In2Te (space group Cmcm), +2% biaxial strain in the (100) plane by vdW-DF-cx → volume 31.5 Å³/atom
Ta2Co (space group I4/mcm), -3% biaxial strain in the (001) plane by r2SCAN+SOC → volume 14.7 Å³/atom [expt.: unstrained Ta2Co (I4/mcm): volume 15.49 Å³/atom (diffraction)]
Lu2ZrO5 (space group C2/m) by r2SCAN meta-GGA → volume 13.2 Å³/atom
BaAgGa3 (space group Fmm2) by SOGGA → volume 21.9 Å³/atom
Pb3SnS4 (space group P2_1/m) by r2SCAN meta-GGA → volume 26.5 Å³/atom
Sn0.743Ba0.257Te (space group Fm-3m), random alloy by r2SCAN+rVV10 → volume 35.1 Å³/atom
Rb2LiVO4 (space group Cmc2_1) by r2SCAN meta-GGA → volume 16.9 Å³/atom [expt.: volume 17.05 Å³/atom (diffraction)]
ZrNbRh6 (space group P63/mmc) by r2SCAN meta-GGA → volume 14.8 Å³/atom